DFT results

Within MACE-MPA-0 (machine-learned potential), ZrNb2C2 (Immm) is found to have an energy of formation of -0.65 eV per atom.
In experiments on YGa2 (P6/mmm), the formation enthalpy is -0.706 eV per atom (by direct synthesis calorimetry). Within r²SCAN, YGa2 (No. 63) is found to have an energy of formation of -0.46 eV per atom.
Within r²SCAN, Hf2Pd9Au (No. 123) is found to have an energy of formation of -0.65 eV per atom.
Within GGA-PBEsol, Al3B3N4As2 (No. 156) is found to have an energy of formation of -0.52 eV per atom.
BaCaNi (No. 11) was studied in r2SCAN+rVV10, where its energy of formation equals 0.01 eV per atom.
Ta6C5Te (No. 164) was studied in r²SCAN, where its energy of formation equals -0.56 eV per atom.
Within r²SCAN, Cu2P7 (No. 12) is found to have an energy of formation of -0.15 eV per atom.
YInTe2 (R-3m) was studied in r2SCAN+rVV10, where its energy of formation equals -1.14 eV per atom.
Within GGA-PBEsol, BaCaMg2In2 (No. 164) is found to have an energy of formation of -0.34 eV per atom.
Within r²SCAN, LaNi2Ge2 (No. 139) is found to have an energy of formation of -0.70 eV per atom.
In experiments on Mn2B (I4/mcm), the formation enthalpy is -91.6 kJ/mol, or -0.316 eV/atom (tetragonal, 298 K). Within HSEsol, tetragonal Mn2B (I4/mcm) is found to have an energy of formation of 0.11 eV per atom.
SrPb (No. 63) was studied in r²SCAN, where its energy of formation equals -0.72 eV per atom.
Within r2SCAN+rVV10, corrected for spin-orbit coupling, full-Heusler Ni2HfSn (Fm-3m) is found to have an energy of formation of -0.51 eV per atom.
Within r2SCAN+rVV10, Mn2Au2Te (I-4m2) is found to have an energy of formation of -0.34 eV per atom.
Mg3NiO4 (No. 221) was studied in r2SCAN+U, where its energy of formation equals -2.61 eV per atom.
Within r²SCAN, Co6IrPt (P-6m2) is found to have an energy of formation of -0.04 eV per atom.
ScBiS3 (P21/m) was studied in BEEF-vdW (remark: doubtful: it includes the strain energy of another functional's geometry), where its energy of formation equals -1.18 eV per atom.
Experimentally, ScRh (Pm-3m) has a formation enthalpy of -0.9794 eV/atom (powder, direct synthesis calorimetry). Within revPBE+D3, B2 ScRh is found to have an energy of formation of -1.06 eV per atom.
Within HSE, Ta2WIr (No. 225) is found to have an energy of formation of -0.39 eV per atom.
Within r²SCAN, Cs2RbGaO3 (No. 12) is found to have an energy of formation of -1.70 eV per atom.
BaAg3Zn (P63/mmc) was studied in r²SCAN, where its energy of formation equals -0.12 eV per atom.
Te4AsP3Se2 (No. 8) was studied in optPBE-vdW, where its energy of formation equals 0.08 eV per atom.
AgCuSb (No. 216) was studied in LDA, where its energy of formation equals 0.25 eV per atom.
MgGeO2 (No. 29) (spin polarization neglected) was studied in r²SCAN, where its energy of formation equals -2.06 eV per atom.
RaOs2O6 (No. 19) was studied in r²SCAN, where its energy of formation equals -1.65 eV per atom.
Within r2SCAN+rVV10, Zr3SbSe8 (No. 166) is found to have an energy of formation of -1.20 eV per atom.
Within r²SCAN, PdSnAs2 (No. 12) is found to have an energy of formation of -0.22 eV per atom.
HfAlGe (Cmcm) was studied in PET-OMat-S (machine-learned potential), where its energy of formation equals -0.45 eV per atom.
Experimentally, InSe (phase not stated) has a formation enthalpy of -28 kcal/mol, or -0.607 eV/atom (298 K). InSe (Pnnm) was studied in vdW-DF3-opt1 (remark: doubtful: it relaxed to a cell whose proportions differ from the given one's by over 8%), where its energy of formation equals -0.50 eV per atom.
Within r²SCAN, Y3Bi5O12 (I-43m) is found to have an energy of formation of -2.28 eV per atom.
K2NaCaCl5 (No. 36) was studied in r2SCAN+rVV10, where its energy of formation equals -2.41 eV per atom.
Within r²SCAN, Ac2PuO6 (No. 164) is found to have an energy of formation of -3.29 eV per atom.